Simulation summary

Cu2MgS4Si in Pmn2_1, no. 31 by r²SCAN -> a-axis length 7.543 Å, b-axis lattice constant 6.406 Å, cell parameter along the c axis 6.170 Å, ρ 3.428 g/cm3, average nearest-neighbor distance 2.215 Å, shortest S–neighbor distance in the first coordination shell 2.142 Å [experimental value: a = 7.563, b = 6.448, c = 6.179 Å (single crystal, single-crystal X-ray diffraction, on the paper's own axes), density = 3.392 g/cm³ (orthorhombic, from X-ray cell)]
spinel CdS4Sc2 by optB86b-vdW -> a-axis length 10.736 Å [experimental value: a = 10.733 Å (spinel)]
Al3B4O12Tm in R32, no. 155 by GGA-PBEsol -> a-axis length 9.288 Å, cell parameter along the c axis 7.211 Å [experimental value: a = 9.274, c = 7.218 Å (293 K, diffraction)]
α-diantimony trioxide by r²SCAN -> a-axis length 11.300 Å [experimental value: a = 11.14 Å (senarmontite)]
3R-niobium diselenide by r2SCAN+D3(BJ) -> a-axis length 3.458 Å, cell parameter along the c axis 19.16 Å, ρ 6.299 g/cm3, average nearest-neighbor distance 2.597 Å, mean separation ⟨d⟩ between selenium and its 3 closest neighbors 2.598 Å [experimental value: a = 3.45 Å (3R); NbSe2 (2H, P63/mmc): density = 6.3 g/cm³]
B4CoCr6Fe in Amm2, no. 38, under biaxial strain of +0.8% in the (001) plane by r²SCAN -> a-axis length 4.214 Å, b-axis lattice constant 7.160 Å, cell parameter along the c axis 7.197 Å, ρ 7.187 g/cm3, average nearest-neighbor distance 2.140 Å, shortest B–neighbor distance in the first coordination shell 2.076 Å
tetragonal CsPb2Br5 in I4/mcm by GGA-PBE -> a-axis length 8.607 Å, cell parameter along the c axis 16.068 Å [experimental value: a = 8.493, c = 15.179 Å (layered tetragonal, single crystal, 300 K, single-crystal XRD)]
K2TiO3 (potassium metatitanate) in Cmcm, no. 63 by HSE -> a-axis length 10.10 Å, b-axis lattice constant 6.964 Å, cell parameter along the c axis 5.453 Å
As2GaIn3P2 in Amm2, no. 38 by r²SCAN -> a-axis length 4.158 Å, b-axis lattice constant 8.351 Å, cell parameter along the c axis 11.82 Å, ρ 5.065 g/cm3, average nearest-neighbor distance 2.501 Å
Pt3Ti4 in R-3, no. 148 by r²SCAN -> a-axis length 12.03 Å, cell parameter along the c axis 5.310 Å
rhombohedral tungsten disulphide, +0.5% strain applied along the [1-100] axis by HSE06+D3 -> a-axis length 3.155 Å, cell parameter along the c axis 18.90 Å, ρ 7.601 g/cm3, average nearest-neighbor distance 2.391 Å, shortest S–neighbor distance in the first coordination shell 2.391 Å, distance from S to its farthest first-shell neighbor 2.395 Å [experimental value: unstrained WS2 (3R, R3m): density = 7.73 g/cm³; unstrained WS2 (rhombohedral, R3m): a = 3.162, c = 18.5 Å]
Ba2O5W in Pnma, no. 62 by GGA-PBEsol -> a-axis length 7.362 Å, b-axis lattice constant 5.691 Å, cell parameter along the c axis 11.44 Å [experimental value: a = 7.383, b = 5.714, c = 11.47 Å (single crystal, single-crystal X-ray diffraction, on the paper's own axes)]
tetragonal pentamolybdenum trisilicide by B3LYP -> a-axis length 9.704 Å, cell parameter along the c axis 4.938 Å [experimental value: a = 9.642, c = 4.909 Å]
Si2Ta3Ti in Fmm2, no. 42, under biaxial strain of +1.5% in the (001) plane by r²SCAN -> a-axis length 5.090 Å, b-axis lattice constant 8.861 Å, cell parameter along the c axis 8.605 Å, ρ 11.07 g/cm3, average nearest-neighbor distance 2.609 Å, shortest Ti–neighbor distance in the first coordination shell 2.654 Å
hexagonal lanthanum(III) bromide by r²SCAN -> a-axis length 8.080 Å, cell parameter along the c axis 4.512 Å [experimental value: a = 7.965, c = 4.512 Å (diffraction)]
CoNi2 in C2/m, -1% uniaxial strain along [010] by GGA-PBEsol -> a-axis length 7.746 Å, b-axis lattice constant 3.424 Å, cell parameter along the c axis 4.912 Å, ρ 9.445 g/cm3, average nearest-neighbor distance 2.423 Å, shortest Ni–neighbor distance in the first coordination shell 2.420 Å